Calculated properties

We ran HSE06 hybrid DFT on BaTiAs₂O₈ in #12 and found that its lattice parameter along the a axis is 8.471 Å, its unit-cell parameter b is 5.441 Å, its lattice constant c is 7.841 Å, its density is 4.263 g/cc, its ⟨dNN⟩ is 1.790 Å and its conventional unit cell angle β is 93.64 degrees. When an Au-for-Co substitution (Au_Co) (next to 4 Co and 8 Pt) in FeCo₂Pt₃Ni₂ in #99 (with 12.5% gold) is calculated with r2SCAN meta-GGA, the lattice parameter along the a axis is 2.774 Å, the lattice constant c is 13.53 Å, the average distance from the impurity site to the 12 nearest atoms is 2.754 Å and the change in cell volume per atom is 1.823 %. We ran DFT (PBEsol) on a (010) film of Ti₃V₂C₅ (roughly 8 angstroms thick) and found that its lattice parameter along the a axis is 6.667 Å, its unit-cell parameter b is 9.433 Å, its ⟨dNN⟩ is 2.042 Å and its geometric thickness (center to center of the outermost atoms) is 6.412 Å. We ran HSE06+D3 on SiBr₂Cl in #12 (pressurized to 1.5 GPa) and found that its lattice parameter along the a axis is 6.202 Å, its unit-cell parameter b is 11.14 Å, its lattice constant c is 7.112 Å, its density is 3.125 g/cc, its ⟨dNN⟩ is 2.107 Å and its smallest first-neighbour distance of chlorine is 2.027 Å. When an In-for-Sn substitution (In_Sn) in Ba₃SnN in #221 (on 1 of 8 sublattice sites) is calculated with r2SCAN meta-GGA, the lattice parameter along the a axis is 5.541 Å, the average distance from the impurity site to the 12 nearest atoms is 3.999 Å and the change in cell volume per atom is 0.387 %. When CsCdInTe₃ in #15 is calculated with BLYP, the lattice parameter along the a axis is 13.243 Å, the unit-cell parameter b is 13.242 Å, the lattice constant c is 25.419 Å and the unit-cell angle β is 97.48 degrees. We ran r2SCAN meta-GGA on KNaLiP in R3m and found that its lattice parameter along the a axis is 4.591 Å, its lattice constant c is 17.31 Å, its density is 1.577 g/cc and its ⟨dNN⟩ is 2.833 Å. When Mg2PbS3 in P-3m1 is calculated with r2SCAN meta-GGA, the lattice parameter along the a axis is 3.833 Å, the lattice constant c is 9.669 Å, the density is 4.751 g/cc and the ⟨dNN⟩ is 2.686 Å. We ran HSE06+D3 on A15 V3Sn in Pm-3n and found that its lattice parameter along the a axis is 4.973 Å. In the lab, it shows a = 4.958 Å (diffraction). We ran r2SCAN meta-GGA on Ta₂WMo₆ in #12 (-2% uniaxial strain parallel to [001]) and found that its lattice parameter along the a axis is 13.23 Å, its unit-cell parameter b is 4.511 Å, its lattice constant c is 5.174 Å, its density is 12.93 g/cc, its ⟨dNN⟩ is 2.709 Å and its smallest first-neighbour distance of molybdenum is 2.699 Å. We ran r2SCAN meta-GGA on La2Ir3GaSi4 in P-4m2 (at 6 GPa) and found that its lattice parameter along the a axis is 4.178 Å, its lattice constant c is 9.939 Å, its density is 9.919 g/cc, its ⟨dNN⟩ is 2.567 Å, its smallest first-neighbour distance of lanthanum is 3.166 Å and its d_max from La to its first coordination shell is 3.276 Å. When a Li-for-Cu substitution (Li_Cu) in Nb₃Mo₃CoCu in #146 (on 1 of 4 sublattice sites) is calculated with r2SCAN meta-GGA, the lattice parameter along the a axis is 7.038 Å, the lattice constant c is 8.649 Å, the average distance from the impurity site to the 12 nearest atoms is 2.799 Å and the change in cell volume per atom is 0.114 %. When fluorite-type LaH₂ is calculated with MS2, the lattice parameter along the a axis is 5.631 Å. Experiment gives it a = 5.658 Å (diffraction). When PrPt in Pnma is calculated with r2SCAN-L, the lattice parameter along the a axis is 7.431 Å, the unit-cell parameter b is 4.633 Å and the lattice constant c is 5.775 Å. We ran r2SCAN+rVV10 on Nb₂AlC MAX phase in #194 and found that its lattice parameter along the a axis is 3.097 Å and its lattice constant c is 13.937 Å. In experiments on it, a = 3.107, c = 13.888 Å (X-ray diffraction). We ran DFT (PBEsol) on a Si-for-Al substitution (Si_Al) in L21 TaCo₂Al (on 1 of 8 sublattice sites) and found that its lattice parameter along the a axis is 5.879 Å, its average distance from the impurity site to the 8 nearest atoms is 2.508 Å and its change in cell volume per atom is -0.460 %.